Calculations on Hf4CoZn3 in P4/mmm with r2SCAN yield a ratio of absorption cross-section to particle volume for a small sphere suspended in water at wavelengths of 400 to 700 nm of 13 μm²/μm³ and a ratio of absorption cross-section to particle volume for a small sphere suspended in water at wavelengths of 700 to 1350 nm of 4.1 μm²/μm³.
Calculations on BaPtAuIn in R3m, No. 160 with r2SCAN yield a reflectance at a wavelength of 450 nm of 44 %, a reflectance at a wavelength of 550 nm of 51 %, a reflectance at a wavelength of 633 nm of 60 % and a reflectance at a wavelength of 650 nm of 60 %.
With HSE06, we obtain for strontium germanate (SrGeO3) in P2_1/c, No. 14 a calculated band gap of 5.22 eV. In experiments on SrGeO3 (cubic perovskite, Pm-3m), the band gap is 2.7 eV.
With r2SCAN, we obtain for Cu2Se3 in Fdd2, No. 43 a mean atomic volume of 21.2 A^3/atom.